Calculated properties

Formula; Space group; Case; Method; Result; measured
zinc oxide; -; interstitial Ni diffusion, +2 charge state, unpaired electrons: 2; DFT-HSE06; migration barrier (within the (0 0 1) plane) 1.19 eV; -
CuAu-type copper indium sulfide; -; -; DFT-r2SCAN; "lattice constant a 3.933 Å; lattice constant c 5.488 Å"; a = 3.932, c = 5.498 Å (single crystal, single-crystal X-ray diffraction)
CSi6Ta10; P-31m, #162; -; PET-OMat-S (machine-learned potential); lowest optical phonon at the zone centre (negative if imaginary) 93.67 cm⁻¹; -
I3In2K; I4/mmm, #139; -; r2SCAN+rVV10; "energy above hull 44 meV/atom; cohesive energy 2.63 eV/atom; density 4.33 g/cm³; formation energy with spin-orbit coupling -0.852 eV/atom"; -
Fe2P2U; I4/mmm, #139; -; DFT-r2SCAN; "mean Bader charge (U) 1.52 e; mean Bader charge (Fe) 0.17 e; mean Bader charge (P) -0.94 e"; -
B2CaO6Ra2; C2/m, #12; -; DFT-HSE06; calculated band gap 5.81 eV; -
Cd3Mg2Se5; I-4m2, #119; -; r2SCAN+rVV10; "electron density of states mass 0.16 m_e; effective density of conduction states at 300 K 1.6e+18 per cm³; distance to the next conduction band 1.51 eV; hole mass 1.0 m_e; hole density of states mass 2.0 m_e; effective density of valence states at 300 K 7.1e+19 per cm³"; -
Na2PaScTe4; P2/m, #10; -; r2SCAN+rVV10; energy of formation -1.22 eV per atom; -
Ca2O6SmTa; Pc, #7; -; r2SCAN shifted to the HSE06 gap; "refractive index at long wavelengths 1.97; electronic permittivity 3.86; refractive index at 589 nm 2.00; birefringence at long wavelengths 0.042; birefringence at 589 nm 0.044; Abbe number 41"; -
WMo2Se6; P-6m2; -; r2SCAN+rVV10; "electrons per atom (filled shells, W 5d) 5.0; band centre from the valence band top (filled shells, W 5d) -3.12 eV; electrons per atom (filled shells, Mo 4d) 5.2; band centre from the valence band top (filled shells, Mo 4d) -3.02 eV; electrons per atom (filled shells, Se 4p) 4.2; band centre from the valence band top (filled shells, Se 4p) -3.57 eV"; -
RbLiFeBr4; I-4; -; r2SCAN+U+rVV10; "effective density of valence states at 300 K 5.3e+20 per cm³; distance to the next valence band of its spin 0.96 eV; distance to the valence top of the other spin 0.28 eV"; -
TaWZn4; F-43m, #216; -; DFT-r2SCAN; "field gradient Vzz (Ta) 0.00 ×10²¹ V/m²; field gradient Vzz (W) 0.00 ×10²¹ V/m²; field gradient Vzz (Zn) 2.90 ×10²¹ V/m²; field gradient's asymmetry (Zn) 0.00; quadrupole coupling size (Zn) 8.56 MHz; highest NQR line (Zn) 2.57 MHz"; -
Ba6RhSb2; P31m, #157; -; HSE12s; density of states within about 0.4 eV of the Fermi level 0.739 states/eV per atom; -
BaLa2Se4; Pnma, #62; at 600 K; r2SCAN+rVV10; "median free path (heat carriers) 6.6 nm; median speed (heat carriers) 1.7 km/s; median lifetime (heat carriers) 3.7 ps"; -
C7H6Cl3NO3; P212121; -; r2SCAN+rVV10; "energy above hull 260 meV/atom; cohesive energy 4.65 eV/atom; density 1.89 g/cm³"; -
Ni2Si2Zr; I4/mmm, #139; -0.75% uniaxial strain along [001]; DFT-PBEsol; "resistivity times mean free path, ρλ (along c) 7.015 10⁻¹⁶ Ω m²; energy relative to the unstrained cell 0.354 meV/atom; uniaxial stress, positive in tension -1.336 GPa"; -
Ni2Rh; I4/mmm, #139; -; r2SCAN with spin-orbit coupling, self-consistent; "self-consistent anisotropy constant K in r2SCAN 2.57 MJ/m³; self-consistent anisotropy energy per magnetic atom in r2SCAN 0.190 meV"; -
ruthenium dioxide; P4_2/mnm, #136; +5.4% shear strain between [110] and [001]; DFT-HSE06; calculated band gap 0.00 eV; unstrained RuO2 (P42/mnm): band gap = 0 eV (a metal, no gap)
Li2O6Pb2W; P-3, #147; -; r2SCAN+rVV10 shifted to the HSE06 gap; "refractive index at long wavelengths 2.21; electronic permittivity 4.88; refractive index at 589 nm 2.32; birefringence at long wavelengths 0.034; birefringence at 589 nm 0.033; Abbe number 15"; -
pentatitanium trisilicide; I4/mcm, #140; (101) facet, terminated by a half layer of Si over Ti; DFT-r2SCAN; "mean surface energy 2.34 J/m²; mean tensile surface stress averaged over directions 1.0 N/m"; -
Sm4Mg3Co2; P2/m; neutral Sm vacancy, site 2m at 0.09 0 0.72, Sm-rich; DFT-r2SCAN; unrelaxed formation energy 2.40 eV; -
AgOSY; Pcca, #54; -; DFT-HSE06; calculated band gap 3.23 eV; -
Ga2NY4; I4/mmm, #139; -; DFT-r2SCAN; phonon-limited resistivity at 300 K along the best direction in r2SCAN, with any correction for spin-orbit coupling 67.89 μΩ cm; -
As4HgMgSi2; I-4, #82; -; G0W0 from r2SCAN (with r2SCAN's spin-orbit coupling added); "calculated least direct gap by G0W0 with spin-orbit coupling 1.60 eV; calculated excess of the least direct gap over the band gap by G0W0 with spin-orbit coupling 0.00 eV"; -